Computed values

NaZnSb in P4/nmm
functional: DFT (r2SCAN)
density ρ: 4.81 g/cm^3
energy above the lowest-energy combination of other phases: 8 meV per atom
cohesive energy (E_coh): 2.10 eV per atom
total density of states (TDOS) at EF: 0.09 per eV per atom

rock-salt YSe in Fm-3m, +2% biaxial strain in the (001) plane, other dimensions held
functional: DFT-PBE
D(E) averaged from about 0.2 eV below to about 0.2 eV above EF: 0.539 states/eV per atom
⟨vF⟩: 7.742 10⁵ m/s
ΔE vs. the undeformed cell: 11.76 meV per atom
⟨σ∥⟩ (tension positive): 3.770 GPa

BiThTe in P4/nmm
functional: r²SCAN+rVV10
density ρ: 10.13 g/cm^3
energy above the lowest-energy combination of other phases: -33 meV per atom
cohesive energy (E_coh): 4.89 eV per atom
total density of states (TDOS) at EF: 0.481 per eV per atom

La4O4TeS in P4/mmm, temperature: 300
functional: Boltzmann equation in PET-MAD, on a structure that the potential relaxed and DFT didn't
average phonon thermal conductivity at 300 K from Boltzmann transport with an ML potential: 5.70 W/m-K
lattice contribution to the thermal conductivity at 300 K, maximum over all directions (Boltzmann transport, machine-learnt potential): 7.62 W/m-K
lattice thermal conductivity along the least conductive direction at 300 K (BTE, machine-learned potential): 1.86 W/m-K
highest-to-lowest directional ratio of lattice thermal conductivity κl at 300 K obtained by solving the BTE with a machine learning potential (MLP): 4.08
isotopically pure mean κL at 300 K (MLIP, BTE): 5.75 W/m-K
mean frequency-normalised phonon linewidth at 300 K from MLIP-based Boltzmann transport: 2.2 %

Rb8O3 in Pm-3m
functional: hybrid DFT (HSE06)
Eg (HSE06): 0.15 eV

hexagonal lanthanum tribromide in P6₃/m
functional: RPBE
mean atomic volume: 34.1 Å³/atom
measured: volume = 30.98 Å³/atom (diffraction)

CdZnSe₂ (cadmium zinc selenide) in P4̄m2, uniaxial [001] strain of -3%, laterally clamped
functional: Stillinger-Weber (force field)
ΔE vs. the undeformed cell: 6.357 meV per atom
longitudinal stress in uniaxial tension (+) or compression (−): -2.760 GPa

Ba3CdF8 in Pm-3m
functional: PET-OMAD-S (machine-learned potential)
elastic-constant Debye temperature TD: 254.6 K

HfZr₂TiO₈ (hafnium zirconium titanium oxide) in P4̄2m, La incorporated on the Zr sublattice, on 1 of 4 sublattice sites
functional: revTPSS
remark: doubtful: it includes the strain energy of another functional's geometry
substitution energy E_sub: 2.63 eV

3R-copper indium oxide, +0.8% isotropic strain within the (101̄0) plane
functional: DFT-PBE
mean atomic volume: 14.4 Å³/atom
measured: unstrained CuInO2 (R-3m): volume = 13.60 Å³/atom (diffraction)

LuTeCl in P2₁/m
functional: DFT-PBE
remark: without LO-TO splitting
top zone-centre optical mode: 199 1/cm

Tl₂PdBr₆ (thallium palladium bromide) in Fm3̄m
functional: r²SCAN+rVV10
heat of formation: -0.65 eV per atom

BaSrI₄ (barium strontium iodide) in Pmc2₁
functional: r²SCAN+rVV10
heat of formation: -2.01 eV per atom

zinc-blende ZnS in F4̄3m, [111] axis strained uniaxially by -1%
functional: PET-MAD-S 1.6 (machine-learned potential)
mean κ_lat (T = 300 K): 44.54 W/m-K
basal-plane (⊥ c) lattice thermal conductivity at T = 300 K: 46.04 W/m-K
lattice contribution to the c-axis thermal conductivity at 300 K: 41.55 W/m-K
mean phonon thermal conductivity κph at 300 K, excluding phonon-isotope scattering: 51.33 W/m-K
measured: ZnS (cubic, F-43m): thermal conductivity = 27 W/(m K) (single crystal, undoped); unstrained ZnS (F-43m): thermal conductivity = 27 W/(m K) (m-ZnS grade); unstrained ZnS (cubic, F-43m): thermal conductivity = 0.27 W/(cm K) (300 K)

VKOF₄ in Pna2₁
functional: DFT (r2SCAN)
remark: without LO-TO splitting
top zone-centre optical mode: 1061 1/cm
measured: VKOF4 (P21/c): highest zone-centre phonon = 1019 cm⁻¹ (Raman)

W₂O₃Cl₄ in C2/m
functional: hybrid DFT (HSE06)
theoretical energy gap: 0.00 eV

intermetallic Pd₂AgSn in P6̄m2
functional: r²SCAN+rVV10+SOC
heat of formation: -0.16 eV per atom

NH₄Cl (ammonium chloride) in P4̄3m
functional: DFT (r2SCAN)
magnetization M: 0.00 Bohr magnetons per atom

intermetallic TiTaRe₂ in Fm3̄m
functional: r²SCAN, at 300 K with vibrations
phonon-corrected volume V at 300 K from the r2SCAN meta-GGA: 15.68 Å³/atom

intermetallic NaZn₂In₂ in I4/mmm
functional: DFT (LDA)
lowest optical-branch frequency at the BZ center (negative for an imaginary mode): 41.77 1/cm

ZrRb₂Te₂Se in Cmc2₁
functional: DFT (r2SCAN)
mean atomic volume: 41.3 Å³/atom

Tl₂GeF₆ (thallium hexafluorogermanate) in R3
functional: hybrid DFT (HSE06)
theoretical minimum direct energy gap: 6.04 eV

NaBa2ZrN3 in P4/nmm, no spin
functional: DFT (r2SCAN)
mean atomic volume: 18.9 Å³/atom

BaLu₂ZnO₅ (barium lutetium zinc oxide) in Immm
functional: hybrid DFT (HSE06)
heat of formation: -2.91 eV per atom